compound & space group & system & method & result & lab value \\
\hline
monoclinic Ga$_6$Pt$_3$Y & P2$_1$/m & - & r²SCAN & Pt–Ga nearest-neighbor distance 2.48 Å; shortest Ga–Ga distance 2.56 Å; Y–Ga nearest-neighbor distance 3.00 Å & - \\
ZrReN3 & Cmcm & (132) surface & r²SCAN & work function Φ 4.05 eV & - \\
hexagonal LiAgNaSb & P6$_3$mc & +1% biaxial strain parallel to (0001), zero out-of-plane strain & r²SCAN & mean nearest-neighbour distance 2.879 Å; shortest Na nearest-neighbour distance 2.906 Å; longest Na–neighbour distance in the first coordination sphere 3.716 Å & - \\
zinc-blende HgSe & F-43m & - & PBEsol+D3 & atomic volume 28.0 Å³ per atom & volume 27.98 Å³/atom (diffraction) \\
triclinic Al$_3$Fe$_3$Si$_2$ & P$\bar{1}$ & (10$\bar{1}$) surface plane & r²SCAN & adsorption energy of intact NH$_3$ (r²SCAN) -1.23 eV & - \\
rock-salt hafnium mononitride & - & applied [110]–[001] shear of +5.4% & PET-OMAD-S (machine-learned potential) & wavenumber of the lowest-lying optical phonon at the Brillouin zone centre (negative if imaginary) 495.7 cm-1 & - \\
monoclinic Ba$_5$P$_8$ & C2/m & - & r²SCAN+rVV10 & single-crystal elastic constant C44 25.0 GPa; single-crystal elastic constant C55 30.6 GPa; single-crystal elastic constant C66 23.0 GPa; single-crystal elastic constant C15 -3.3 GPa; single-crystal elastic constant C25 8.8 GPa; single-crystal elastic constant C35 1.2 GPa & - \\
TaPd3 on GaAs(001) & - & - & r²SCAN & specific interface energy γ$_i$ 0.58 J m-2 & - \\
monolayer GaSe on Ag(100) & - & - & r²SCAN+rVV10 & unrelaxed work of separation W$_{sep}$ 0.507 J m-2; interlayer distance 2.779 Å; WF of the contact 4.303 eV; vacuum level shift on adding the 2D layer -0.388 eV & - \\
Ca3La2PuN6 & C2/m & - & r²SCAN & electron effective mass for density of states calculations 7.3 m_e; conduction-band effective DOS at 300 K 4.9e+20 cm^-3; energy separation to the next conduction band of the same spin 0.10 eV; hole mass 3.7 m_e; effective hole mass for density of states calculations 4.8 m_e; N$_v$ at 300 K 2.6e+20 cm^-3 & - \\
monoclinic Mo$_2$Zn$_3$O$_9$ & P2$_1$/m & Se$_{\mathrm{i}}$ center & r²SCAN, against HSE06's band edges & donor level below the CBM 2.75 eV; acceptor charge transition level referenced to the VBM 2.96 eV; deepest defect level measured from the nearest band edge 1.74 eV & - \\
tetragonal tin(II) selenide (SnSe) & I4/m & (100) surface plane, 11.4 Å thick layer & HSE & calculated bandgap energy 1.80 eV & bulk SnSe (Pnma): band gap 0.86 eV (300 K, indirect) \\
orthorhombic RaRb$_4$Cl$_6$ & Cmcm & - & r²SCAN+rVV10 & atomic volume 34.9 Å³ per atom & - \\
orthorhombic GaTa & Cmcm & - & GGA-PBEsol & DOS near E$_F$ (about ±0.2 eV) 0.227 states/eV per atom; mean Fermi speed 4.998 10⁵ m/s; orientationally averaged unscreened plasma frequency 3.446 eV; direction-averaged resistivity scaling figure of merit (ρ$_{0λ}$) 25.51 10⁻¹⁶ Ω m² & - \\
monoclinic VMgP$_2$O$_7$ & P2$_1$/c & - & r²SCAN+U & average Bader charge of Mg 1.78 e; average Bader charge of V 1.60 e; average Bader charge of P 3.90 e; average Bader charge of O -1.60 e & - \\
InGaN$_2$(010) [wurtzite (10-10)]/Ge$_2$ON$_2$(110) heterojunction & - & - & r²SCAN+rVV10 with HSE06 band edges & valence-band edge of InGaN$_2$ above that of Ge$_2$ON$_2$ 1.44 eV; conduction-band edge of InGaN$_2$ above that of Ge$_2$ON$_2$ -1.43 eV & - \\
tetragonal InScY & I4mm & - & r²SCAN & occupation n_5p per In atom 2.5; DOS-weighted average of E − E$_F$ over occupied In 5p states -2.08 eV & - \\
NbAuZn4 & P6/mmm & - & r²SCAN & bulk modulus B$_0$ 128 GPa & - \\
monoclinic BeSiAsP & Cc & - & r²SCAN & bulk modulus B$_0$ 92 GPa & - \\
monoclinic TiLi$_4$Te$_3$O$_{12}$ & P2 & - & r²SCAN & calculated minimum direct band gap with spin-orbit coupling 2.39 eV & - \\
orthorhombic Au$_6$AgPd & Amm2 & - & r²SCAN & Fermi-level DOS including spin-orbit effects 0.32 per eV per atom & - \\
orthorhombic CoIr$_2$Si & Cmcm & - & r²SCAN & single-crystal elastic constant C11 402 GPa; single-crystal elastic constant C12 117 GPa; single-crystal elastic constant C13 157 GPa; single-crystal elastic constant C22 402 GPa; single-crystal elastic constant C23 242 GPa; single-crystal elastic constant C33 459 GPa & - \\
tetragonal Pt$_3$RuCa$_2$Ge$_4$ & P$\bar{4}$m2 & - & r²SCAN & average Bader charge of Ca 1.45 e; average Bader charge of Ru -0.39 e; average Bader charge of Pt -1.21 e; average Bader charge of Ge 0.28 e & - \\
CuNiCo4S8 & F-43m & - & HSE & calculated bandgap energy 0.00 eV & - \\